Simulation summary

Hf5Fe in C2/m, #12 by SevenNet-l3i5 (machine-learned potential) => volume per atom 20.3 Å3/atom
C20H16 in P-1, #2 by r2SCAN+rVV10 => volume per atom 8.9 Å3/atom [experiment: volume = 9.36 Å³/atom (143 K, diffraction)]
NiPt6Cu2 in Fmmm, #69 by r2SCAN => volume per atom 14.0 Å3/atom
SrIn in Fdd2 by r2SCAN => volume per atom 34.4 Å3/atom
Y3Pt2Au3 in P-62m, #189 by PBEsol => volume per atom 20.7 Å3/atom
GaI2 in C2, #5 by HSE06 => volume per atom 46.3 Å3/atom [experiment: GaI2 (R3c): volume = 39.97 Å³/atom (diffraction)]
W3SeS in Cmcm, #63 by r2SCAN+D3(BJ) => volume per atom 17.2 Å3/atom
C7H16B9N in Cc by r2SCAN+rVV10 => volume per atom 8.6 Å3/atom
Ca2Mg3ZnP4 in P-3m1, #164 by r2SCANh => volume per atom 20.9 Å3/atom
L21 Rh2CuSn by r2SCAN => volume per atom 14.6 Å3/atom [experiment: volume = 14.51 Å³/atom (diffraction)]
LiSrAs in P4/nmm, #129 by SOGGA => volume per atom 22.6 Å3/atom [experiment: LiSrAs (Pnma): volume = 23.13 Å³/atom (295 K, diffraction)]
Ti5Al in Cmmm, #65, -1.6% (001) biaxial strain by PBEsol => volume per atom 16.1 Å3/atom
Nb2VNi in Ama2, -0.8% uniaxial strain along [010] by r2SCAN => volume per atom 15.0 Å3/atom
K2C4O2S2·2H2O in P21/c by r2SCAN+rVV10 => volume per atom 14.0 Å3/atom
Ga2SbTe2Se2 in Cm, #8 by HSE06 => volume per atom 30.1 Å3/atom
K3Ta2AsSe11 in Cc, #9 by r2SCAN => volume per atom 28.9 Å3/atom [experiment: volume = 27.78 Å³/atom (diffraction)]
CrBe3 in Pm-3m, #221 by r2SCAN => volume per atom 8.7 Å3/atom
SrBi2Sb in P4/mmm, #123 by r2SCAN+rVV10 => volume per atom 30.7 Å3/atom
YAl3S6 in R-3m, #166 by r2SCAN+rVV10 => volume per atom 20.3 Å3/atom
RhBiSe in P213, at 3 GPa by SevenNet-l3i5 (machine-learned potential) => volume per atom 21.1 Å3/atom
GdIr2 in Fd-3m, #227 by r2SCAN => volume per atom 18.0 Å3/atom [experiment: volume = 17.93 Å³/atom (diffraction)]
Mg2PdPt3Si4 in P-4m2, #115 by r2SCAN => volume per atom 16.2 Å3/atom
Ti4RuPd in P4/mmm, #123 by PBEsol => volume per atom 15.1 Å3/atom
CrRu2Zn2 in I4/mmm, #139 by r2SCAN => volume per atom 13.3 Å3/atom
Hf2Nb4C3P3 in C2/c by r2SCAN => volume per atom 14.1 Å3/atom
Zr2As in I4/mmm, #139, under an applied pressure of 4 GPa by r2SCAN+rVV10 => volume per atom 19.0 Å3/atom
LiVOsSn in F-43m, #216 by PBEsol => volume per atom 14.6 Å3/atom
Y2NiAs2 in P63/mmc by r2SCAN => volume per atom 20.6 Å3/atom
Ag7Al in P4/mmm by r2SCAN => volume per atom 17.0 Å3/atom
In2WN4 in Fd-3m, #227 by r2SCAN => volume per atom 12.8 Å3/atom
LaPt2Au in P4/mmm, #123 by r2SCAN+D3(BJ)-ATM+SOC => volume per atom 19.3 Å3/atom
Sr2SnSiGe in Pm, #6 by r2SCAN+SOC => volume per atom 27.7 Å3/atom